DFT results

At the r2SCAN level, tetragonal Ga2LaLuZr [I-4m2] (under 4 GPa pressure) shows a lowest q = 0 optical phonon frequency ν_opt (minus sign if imaginary) of 83.10 cm^-1. According to r²SCAN with HSE06 band edges, N on O's site in KNd(SO4)2·H2O [P21/c] (site 4e at 0.3 0.54 0.53) has an unpaired electron count at charge +1 of 0.00, an unpaired electron count at charge 0 of 1 and an unpaired electron count at charge -1 of 0.00. At the r2SCAN level, orthorhombic Al2Au2Zn [Pmmn] shows an optical reflectivity R at 450 nm of 55 %, an optical reflectivity R at 550 nm of 60 %, an optical reflectivity R at 633 nm of 60 % and an optical reflectivity R at 650 nm of 60 %. At the r2SCAN level, CrCl3 [C2/m] shows a formation energy of -1.53 eV atom⁻¹. Measurements on it find a formation enthalpy of -570.3 kJ/mol (monoclinic, 298 K). At the PBE0 level, C on Si's site next to Ga on Si's site in alpha-quartz SiO2 [P3221] shows a pairing energy (C_Si⁰ + Ga_Si⁰ -> (C_Si–Ga_Si)⁰, isolated defects minus complex) of 1.24 eV and a pairing energy (C_Si⁰ + Ga_Si⁻¹ -> (C_Si–Ga_Si)⁻¹, isolated defects minus complex) of 0.51 eV. At the r2SCAN level, the 99Ru Mössbauer resonance in tetragonal AlRu3Si2 [P4/mmm] shows a mean IS (vs. metallic Ru) of -0.43 mm/s. According to r²SCAN+U, tetragonal Cs3I6U [P42/m] has a calculated lowest direct bandgap of 2.27 eV and a calculated E_gap with SO coupling of 1.99 eV. At the HSE06 level, triclinic Cl6In2KTi [P-1] shows a calculated lowest direct bandgap of 2.61 eV. According to r²SCAN+U, monoclinic AgMn3O8 [C2/m] has a one-dimensional rms displacement of Ag atoms at 298 K of 0.098 Å, a one-dimensional rms displacement of Mn atoms at 298 K of 0.075 Å and a one-dimensional rms displacement of O atoms at 298 K of 0.105 Å. At the HSEsol level, hcp Hf [P63/mmc] shows a K_0 of 115 GPa. As measured, it has a bulk modulus of 109 GPa. According to r2SCAN, hexagonal Ga2Ge6Ru2Te3 [P-6m2] has a formation energy of -0.06 eV atom⁻¹. At the r²SCAN+rVV10 with HSE06 band edges level, CaCd2P2(0001) [P-3m1] deposited on AgGaTe2(110) [I-42d] shows a band offset VBM(CaCd2P2) − VBM(AgGaTe2) of -0.13 eV and a band offset CBM(CaCd2P2) − CBM(AgGaTe2) of 0.42 eV. According to r²SCAN+rVV10, SrLa4Te5 [C2/m] has a V_zz at the Sr nucleus of -0.24 ×10²¹ V/m², a η_Q(Sr) of 0.97, a Sr NQCC (absolute value) of 1.78 MHz and a highest ν_NQR(Sr) of 0.273 MHz. According to time-dependent r²SCAN, ReRuB4 [P-6m2] has a main peak position of the TDDFT energy-loss function of 27.4 eV. According to HSE06, In4BP2As3 [R3m] has a calculated energy gap of 0.00 eV. According to r²SCAN+rVV10, monoclinic C6H8AuN3 [C2/m] has an avg. Bader charge (Au) of 0.23 e, an avg. Bader charge (C) of 0.53 e, an avg. Bader charge (N) of -1.37 e and an avg. Bader charge (H) of 0.08 e.